First-principles data

| crystal | symmetry | case | theory | remark | result | measured |
|---|---|---|---|---|---|---|
| ZnTlAlSeTe3 | P1 | - | r2SCAN meta-GGA | - | lowest zone-center optical phonon frequency (negative if imaginary) 49.87 cm-1 | - |
| rhombohedral Sc2SiSe | R-3m | - | r2SCAN+rVV10 | - | volume 20.4 Å³/atom | - |
| monoclinic La4Ni2Ag5 | P2/m | - | r2SCAN meta-GGA | - | zz component of the Ni electric-field-gradient tensor in its principal axis system 6.22 ×10²¹ V/m²; electric field gradient asymmetry η at the nickel nucleus 0.46; absolute value of eQV_zz/h at the nickel nucleus 24.4 MHz; highest Ni NQR frequency 12.6 MHz | - |
| orthorhombic ZrRh | Cmcm | - | r2SCAN meta-GGA | - | volume 18.1 Å³/atom | ZrRh (Pm-3m): volume 17.89 Å³/atom (diffraction) |
| NaCa4F10 | C2/m | - | r2SCAN meta-GGA | - | energy above the ground-state hull 20 meV per atom; cohesive energy 4.99 eV atom⁻¹; mass density 3.12 g/cc | - |
| tetragonal Fe2CoCu | P4/mmm | - | r2SCAN meta-GGA | - | volume 11.7 Å³/atom | - |
| tetragonal Nb2MoZn | P4/mmm | -2.25% uniaxial strain along [110], other dimensions held | rSCAN | - | DOS near E_F (about ±0.2 eV) 0.450 states/eV per atom | - |
| orthorhombic C4H7NO2S | P212121 | - | r2SCAN+rVV10 | - | zz component of the N electric-field-gradient tensor in its principal axis system 3.56 ×10²¹ V/m²; electric field gradient asymmetry η at the nitrogen nucleus 0.98; absolute value of eQV_zz/h at the nitrogen nucleus 1.76 MHz; highest N NQR frequency 1.75 MHz; zz component of the S electric-field-gradient tensor in its principal axis system -26.9 ×10²¹ V/m²; electric field gradient asymmetry η at the sulfur nucleus 0.59 | - |
| tetragonal Li6Si2O7 | P-421m | - | r2SCAN meta-GGA | - | effective mass of electrons 0.66 m0 | - |
| triclinic Ge3Si13 | P1 | Sb dopant on a Ge site, site 1a at 0.5 0.82 0.06 | HSE06 hybrid DFT | further charges may be stable | trap level E_t − E_v (1+/0) 1.08 eV; donor ionization energy (1+/0) 0.03 eV | - |
| rhombohedral In4NPAs2 | R3m | +1% uniaxial strain along [1-100] | SevenNet-0 (machine-learned potential) | - | lowest zone-center optical phonon frequency (negative if imaginary) 23.58 cm-1 | - |
| Cs5TlCl6 | C2/m | - | HSE06 hybrid DFT | - | theoretical E_gap 5.68 eV | - |
| hexagonal La3NiAlS7 | P63 | - | r2SCAN and HSE06 | - | wavenumber of the most intense infrared band 261 cm-1; integrated intensity of the strongest infrared absorption band 1011 km/mol; total integrated IR intensity 5895 km/mol; highest longitudinal-optic (LO) polar mode frequency 493 cm-1 | - |
| F-43m ZnS(110) on Pm-3m Ca3SnO(110) | - | - | r2SCAN+rVV10 with HSE06 band edges | - | ΔE_v (ZnS relative to Ca3SnO) -2.34 eV; ΔE_c (ZnS relative to Ca3SnO) 0.820 eV | - |
| MnCr5N3 | Cm | double counting: following, bands: pbesol, kelvin: 600 | PBEsol+DMFT at 600 K, paramagnetic | - | band gap of the paramagnetic state from DMFT 0.0 eV; DFT+DMFT mass enhancement factor 1.84; Sommerfeld coefficient γ per formula unit from DMFT 40.3 mJ/(mol K²); largest persistent on-site moment along one axis in the paramagnetic DMFT solution 1.39 μB; largest DMFT instantaneous on-site magnetic moment (z component) 2.44 μB | - |
| monoclinic AgSc(CO3)2 | C2/c | - | r2SCAN meta-GGA | - | ion-clamped dielectric constant 3.52; ionic contribution to the dielectric constant 6.94; refraction index 1.88; linear birefringence 0.125; below-gap reflectance 0.093; clamped-ion polarisability 12.0 Å³ per formula unit | - |
| rhombohedral ScGaN2 | R-3m | +2% uniaxial strain along [0001], other dimensions held | DD-RSH-CAM | - | theoretical lowest direct bandgap 4.004 eV | - |
| monoclinic Na2UO2Se2 | C2/m | - | r2SCAN shifted to the HSE06 gap+SOC | - | theoretical absorption edge offset above E_g 0.13 eV; energy at which direct absorption first reaches 10 per micrometre 2.02 eV; α_dir(589 nm) 12 per μm; theoretical maximum power conversion efficiency of a 0.5 μm thick solar cell from direct absorption 24.9 % | - |
| trigonal Zr3TeCl7 | P3m1 | - | r2SCAN+rVV10 | the magnetic order is undecided | magnetic moment 0.27 μB/atom | - |
| rhombohedral CuZnS2 | R3m | - | r2SCAN meta-GGA | - | C11 133 GPa; C12 63.6 GPa; C13 54.4 GPa; C33 138 GPa; C44 23.1 GPa; C14 -11.1 GPa | - |
| hexagonal La2Si3O9 | P63/m | - | r2SCAN meta-GGA | - | ion-clamped dielectric constant 2.98; lowest optical phonon frequency ω_opt(Γ) 71 cm-1; top of the phonon spectrum at Γ with the LO–TO correction applied 1088 cm-1 | - |
| trigonal BaTlO6I | P312 | - | r2SCAN meta-GGA | - | second-order elastic constant C33 84.31 GPa; second-order elastic constant C44 31.12 GPa; ν (Hill average) 0.335; polycrystalline longitudinal sound velocity 4.368 km/s; transverse elastic wave velocity in the polycrystal 2.176 km/s; Debye characteristic temperature from elastic data 284.3 K | - |
| cubic Si(111) on orthorhombic BaBr2(101) | - | - | r2SCAN+rVV10 with HSE06 band edges | - | ΔE_v (Si relative to BaBr2) 2.53 eV; ΔE_c (Si relative to BaBr2) -1.55 eV | - |
| tetragonal MgRh4ZnGa2 | P4/mmm | P4/mmm order with 67% unlike pairs | DFT (PBEsol) | - | volume 13.5 Å³/atom | - |